Calculated properties

GaCs3F6 (No. 225) / DFT (PBE) / crystal density 4.42 g cm⁻³ / cohesive energy E_c 3.94 eV/atom
O3-TiNaO2 (No. 166) / DFT (PBEsol) / crystal density 4.130 g cm⁻³ / mean nearest-neighbour (NN) spacing 2.124 Å / unit-cell edge length a 2.952 Å / c 16.44 Å / avg. NN distance at the O site (3 neighbors) 2.055 Å; vs experimental value: a = 3.037, c = 16.26 Å (powder XRD)
CaGdMg2Au4 (P4/mmm) / DFT (r2SCAN) / crystal density 10.27 g cm⁻³ / formation energy with respect to competing phases 30 meV atom⁻¹ / cohesive energy E_c 3.62 eV/atom / total density of states (TDOS) at E_F 0.52 per eV per atom
TlRbTe2 (No. 140) / DFT (PBE) / crystal density 5.74 g cm⁻³ / formation energy with respect to competing phases 43 meV atom⁻¹ / cohesive energy E_c 2.43 eV/atom
NbP2 (No. 12) / DFT (PBEsol) / crystal density 5.494 g cm⁻³ / mean nearest-neighbour (NN) spacing 2.447 Å / unit-cell edge length a 8.816 Å / length of lattice vector b 3.240 Å / c 7.491 Å / cell angle beta (conventional cell) 119.0 degrees; vs experimental value: density 5.392 g/cm³ (X-ray)
GeNH3Br2 (No. 8) / r2SCAN+rVV10 / crystal density 3.26 g cm⁻³ / formation energy with respect to competing phases 19 meV atom⁻¹ / cohesive energy E_c 3.22 eV/atom
TaO2F (No. 123) / DFT (r2SCAN) / crystal density 6.37 g cm⁻³ / cohesive energy E_c 6.75 eV/atom
Ni2Li3SbO6 (No. 12) / r2SCAN+U / crystal density 5.26 g cm⁻³ / formation energy with respect to competing phases -28 meV atom⁻¹